Computed values

When monoclinic AgCNS (uniaxially strained by +3% along [100], zero transverse strain) is calculated with N12-SX, the computed band gap E$_{g}$ is 3.51 eV. Measurements on AgCNS (C2/c) find a band gap of 3.4 eV (powder, nanostructure, diffuse reflectance).
When Sc$_{6}$Ru$_{5}$In [Immm, No. 71] is calculated with r2SCAN, the interband ε$_{2}$ at 0.5 eV is 81, the interband ε$_{2}$ at 0.75 eV is 71, the interband ε$_{2}$ at 1 eV is 35, the interband ε$_{2}$ at 1.25 eV is 21, the interband ε$_{2}$ at 1.5 eV is 17 and the interband ε$_{2}$ at 2 eV is 14.
We ran r2SCAN on La$_{4}$Zn$_{2}$GaAl [R-3m, No. 166] (remark: metallic, and in good metals electrons carry most of the heat) and found that its Pugh's ductility index (B/G) is 1.89, its speed of longitudinal sound waves is 3.78 km/s, its shear sound velocity is 2.11 km/s, its average sound speed v$_{avg}$ is 2.34 km/s, its Debye temp. is 233 K and its κ$_{ph}$,min is 0.49 W/m-K.
We ran r2SCAN+rVV10 with HSE06 band edges on R-3m YOF(01-12) on P-3m1 Pr2O3(0001), fit 2 (remark: 4f levels left out) and found that its E$_{v}$(YOF) - E$_{v}$(Pr$_{2}$O$_{3}$) is 0.0316 eV and its E$_{c}$(YOF) - E$_{c}$(Pr$_{2}$O$_{3}$) is 1.50 eV.
When Ti$_{4}$V$_{3}$Co$_{5}$ [Amm2, No. 38] is calculated with r2SCAN, the mean Bader charge on titanium atoms is 1.26 e, the mean Bader charge on vanadium atoms is 0.34 e and the mean Bader charge on cobalt atoms is -1.21 e.
When Y$_{3}$ScSe$_{4}$ [Cmmm, No. 65] is calculated with r2SCAN, the shear modulus G is 37.9 GPa, the elastic modulus is 98.9 GPa, the Poisson's coefficient ν is 0.31, the mass density is 5.65 g/cc, the bulk modulus B is 84.8 GPa and the universal anisotropic index is 3.5.
We ran r2SCAN on LaYSbAs [R3m, No. 160] and found that its DOS within ~0.2 eV of E$_{F}$ is 0.096 states/eV per atom, its G$_{Hill}$ is 40.89 GPa, its Hill-averaged Young's modulus is 101.7 GPa, its C$_{11}$ is 115.7 GPa, its C$_{12}$ is 34.86 GPa and its C$_{13}$ is 46.76 GPa.
We ran r2SCAN+rVV10 on amorphous Sn53Si27Ga20 oxide (remark: a learned potential made the glass) and found that its constant-volume specific heat (harmonic approximation, 500 K) is 0.540 kJ/(kg K) and its constant-volume specific heat (harmonic approximation, 600 K) is 0.564 kJ/(kg K).